Simulation summary

AlTa8 [I4/mmm]; r²SCAN; N(E_F) with SOC: 1.03 per eV per atom; atomization energy per atom with SOC: 7.14 eV atom⁻¹
AuLa2Pt4Si3 [P-4m2]; r²SCAN; plasma frequency ω_p: 4.33 eV; root mean square (RMS) electron velocity on the Fermi surface: 5.72 ×10⁵ m/s; λ × ρ_0: 15.7 ×10⁻¹⁶ Ω m²; lowest plasma frequency ω_p: 2.62 eV; maximum plasma energy ħω_p: 4.97 eV; ρ_0λ along the best axis: 11.9 ×10⁻¹⁶ Ω m²
BaTe4Y2 [Pnma], Mg-for-Y substitution (Mg_Y), site 4c at 0.06 0.25 0.39, in the growth that favours it most; r2SCAN+rVV10 with HSE06 band edges; formation energy at the VBM for charge state +1: 1.18 eV; formation energy at the VBM for charge state 0: 0.85 eV; formation energy at the VBM for charge state -1: 0.89 eV
In2PdTi [Cmcm]; r²SCAN; nearest-neighbour bond length d(Ti–Pd): 2.64 Å; nearest-neighbour bond length d(Pd–In): 2.69 Å
AuBrCl2Cs [I4/mmm]; r2SCAN+rVV10; computed E_g^dir (with SOC): 0.66 eV
Cu2HgRuSe4 [I-42m]; r2SCAN+rVV10; magnetization M: 0.00 μB/atom
AlCaIn [I4/mmm]; r2SCAN+SOC; D(E) averaged from about 0.2 eV below to about 0.2 eV above E_F: 0.466 states/eV per atom
CuF8Mn3 [C2/m]; r2SCAN+U; mean atomic volume: 12.5 Å³ per atom
Rb2TaBr6 [Fm-3m]; HSE; mean atomic volume: 34.4 Å³ per atom
CdSe2Zn [P4/mmm]; r²SCAN; computed energy gap: 0.00 eV; vs lab value: CdSe2Zn (alloy, F-43m): band gap = 2.1 eV (experimental value quoted from Adachi's 2009 compilation)
HfNW2 [P4/nmm]; HSE12s+SOC; mean atomic volume: 13.8 Å³ per atom
CeCsI8Rb2 [P2/m]; r2SCAN+rVV10; ΔH_f: -1.44 eV atom⁻¹